Computed values

## ZnCoHf (space group Cmcm, No. 63)
r²SCAN+rVV10 results
V/N: 14.6 A^3/atom

## indium(III) oxide (space group C2/m, No. 12)
LC-ωPBE results
V/N: 11.9 A^3/atom
experiment: In2O3 (R-3c): volume 12.61 Å³/atom (diffraction)

## BeSiSb$_{2}$ (space group I-42d, No. 122)
HISS+SOC results
V/N: 24.1 A^3/atom

## Au$_{5}$Pd$_{6}$Sb (space group Immm, No. 71)
r2SCAN meta-GGA results
V/N: 16.5 A^3/atom

## Ta$_{2}$Hf$_{2}$CN$_{3}$ (space group Pmmm, No. 47)
r2SCAN meta-GGA results
V/N: 11.3 A^3/atom

## AlHf$_{2}$SiGe (space group Imm2, No. 44)
HSE06 hybrid DFT results
V/N: 17.2 A^3/atom

## Ti5RhZn4 (space group P4/mmm)
r2SCAN meta-GGA results
V/N: 15.1 A^3/atom

## La2PtAs2 (space group P63/mmc)
SevenNet-l3i5 (machine-learned potential) results
V/N: 25.7 A^3/atom

## Al$_{5}$Nb$_{3}$As (space group C2, No. 5)
r²SCAN+SOC results
V/N: 16.4 A^3/atom

## C10H10AgN3O5 (space group P-1)
r²SCAN+rVV10 results
V/N: 9.7 A^3/atom

## Cu$_{6}$TiSc$_{5}$ (space group Immm, No. 71)
r2SCAN meta-GGA results
V/N: 16.5 A^3/atom

## Bi$_{2}$Mg$_{6}$PN (space group Fm-3m, No. 225)
r2SCAN meta-GGA results
V/N: 19.9 A^3/atom

## GaAuTi$_{2}$ (space group Cmmm, No. 65)
r2SCAN meta-GGA results
V/N: 16.3 A^3/atom

## La2CrMoO8 (space group C2), +1% uniaxial strain along [001]
DFT (PBEsol) results
V/N: 13.3 A^3/atom

## ThCoI (space group P-3m1, No. 164)
r²SCAN+rVV10 results
V/N: 27.5 A^3/atom

## Ti$_{3}$Ta$_{4}$ (space group P6/mmm, No. 191)
r²SCAN-L results
V/N: 17.8 A^3/atom

## NbCu2 (space group Immm)
r2SCAN meta-GGA results
V/N: 13.7 A^3/atom

## V$_{8}$Hf$_{3}$ZnO$_{24}$ (space group P-1, No. 2)
HSE06 hybrid DFT results
V/N: 13.6 A^3/atom

## MnBeCsS$_{3}$ (space group Cmcm, No. 63)
r2SCAN meta-GGA results
V/N: 22.7 A^3/atom

## MnK$_{2}$GeF$_{6}$ (space group R-3, No. 148)
r²SCAN+U results
V/N: 15.6 A^3/atom

## CsCuCl3 (space group P6122)
r²SCAN+U+rVV10 results
V/N: 26.4 A^3/atom
experiment: volume 26.94 Å³/atom (diffraction)

## Zr$_{2}$Y$_{2}$Se$_{3}$S$_{3}$ (space group Pm, No. 6)
r²SCAN+SOC results
V/N: 25.7 A^3/atom

## Al$_{3}$Cd$_{3}$Sb$_{3}$S$_{2}$O (space group Cm, No. 8)
DFT (PBEsol) results
V/N: 25.1 A^3/atom

## SnIn$_{3}$Mn$_{3}$SbO$_{12}$ (space group R3, No. 146)
r²SCAN+U results
V/N: 12.7 A^3/atom